Simulation summary

- Zr<sub>3</sub>TaZn<sub>8</sub> (space group R3m): r²SCAN Zr 4d orbital occupancy per atom 3.6, occupied Zr 4d band center relative to the Fermi level -1.63 eV, Ta 5d orbital occupancy per atom 4.5, occupied Ta 5d band center relative to the Fermi level -1.43 eV, Zn 3d orbital occupancy per atom 9.9, occupied Zn 3d band center relative to the Fermi level -7.40 eV
- Nb<sub>8</sub>W<sub>2</sub>Mo (space group C2/m): r²SCAN PDOS(E<sub>F</sub>) of niobium 4d orbitals per eV per atom of Nb 0.85, PDOS(E<sub>F</sub>) of tungsten 5d orbitals per eV per atom of W 0.64, PDOS(E<sub>F</sub>) of molybdenum 4d orbitals per eV per atom of Mo 0.61
- Ti<sub>2</sub>MoC<sub>2</sub> (space group C2/m): r²SCAN intensity reflection coefficient at 450 nm 44 %, intensity reflection coefficient at 550 nm 46 %, intensity reflection coefficient at 633 nm 52 %, intensity reflection coefficient at 650 nm 52 %
- BaPd(PO<sub>4</sub>)<sub>2</sub> (space group C2/m), p-type carriers: HSE06 + spin-orbit coupling Seebeck coefficient (1e+18 cm⁻³ doping, 900 K) 780 uV/K, Seebeck coefficient (1e+19 cm⁻³ doping, 900 K) 581 uV/K, Seebeck coefficient (1e+20 cm⁻³ doping, 900 K) 382 uV/K, Seebeck coefficient (1e+21 cm⁻³ doping, 900 K) 181 uV/K
- Cu<sub>2</sub>MgIn<sub>2</sub>S<sub>5</sub> (space group Cm), p-type carriers: r2SCAN + spin-orbit coupling (remark: The undoped crystal's own electrons and holes change the coefficient by 10 μV/K or more up to 10¹⁹ per cm³ at 600 K and up to 10¹⁹ at 900 K, and the second set's often at heavier doping and lower temperature too. Those values, of which some even have their sign reversed, hang on the gap, and on giving electrons and holes the same relaxation time. r2SCAN usually makes a gap too narrow) Seebeck coefficient (1e+18 cm⁻³ doping, 300 K) 548 uV/K, Seebeck coefficient (1e+19 cm⁻³ doping, 300 K) 350 uV/K, Seebeck coefficient (1e+20 cm⁻³ doping, 300 K) 156 uV/K, Seebeck coefficient (1e+21 cm⁻³ doping, 300 K) 34 uV/K
- Rb<sub>3</sub>LiPa<sub>3</sub>S<sub>8</sub> (space group R-3m): r2SCAN+rVV10 energy above the convex hull 76 meV/atom, cohesive energy 5.03 eV atom⁻¹, crystal density 4.61 g/cm³, spin-orbit-corrected formation energy per atom -1.739 eV atom⁻¹
- Li<sub>2</sub>Dy<sub>2</sub>HfS<sub>6</sub> (space group C2/m): r²SCAN NN Hf–S separation 2.54 Å, NN Li–S separation 2.62 Å, NN Dy–S separation 2.70 Å
- BaMnGa<sub>2</sub>Ge (space group P4/mmm), biaxially strained by +2.4% in the (100) plane: MACE-MPA-0 (machine-learned potential) energy relative to the unstrained structure 11.18 meV/atom, average of the two in-plane principal stresses (tension taken as positive) 3.159 GPa
- Cs2KNbBr6 (space group C2/m): HSE06 computed E<sub>g</sub> 1.6 eV
- W<sub>3</sub>Te<sub>2</sub>Se<sub>4</sub> (space group P-6m2), Cr substitutional on W (Cr<sub>W</sub>), Wyck. 1a, frac. coords. 0 0 0: r2SCAN+rVV10 with HSE06 band edges (remark: further charges may be stable) zero-phonon transition energy for electron capture by the q = +1 defect 0.86 eV, lattice reorganization energy λ (e⁻ capture, initial q = +1) 0.18 eV, average phonon energy for electron capture in charge state +1 18 meV, lower-bound Huang-Rhys factor for capture of an electron by the defect with charge +1 10.0, classical electron capture barrier ΔE<sub>b</sub> (initial charge +1) 0.64 eV, PL band maximum ħω_max for radiative capture of a CBM electron in charge state +1 0.68 eV
- lead metatantalate (space group C2/m): MACE-MPA-0 (machine-learned potential) lowest zone-center optical phonon frequency (negative if imaginary) 47.02 cm^-1
- samarium nitride (space group Fm-3m): HSE06 (remark: 4f levels left out) computed E<sub>g</sub> 0.7 eV; vs expt.: SmN (Fm-3m): optical gap = 1.3 eV (give or take 0.1, at an unstated temperature, by optical reflection and transmission, on a polycrystalline film)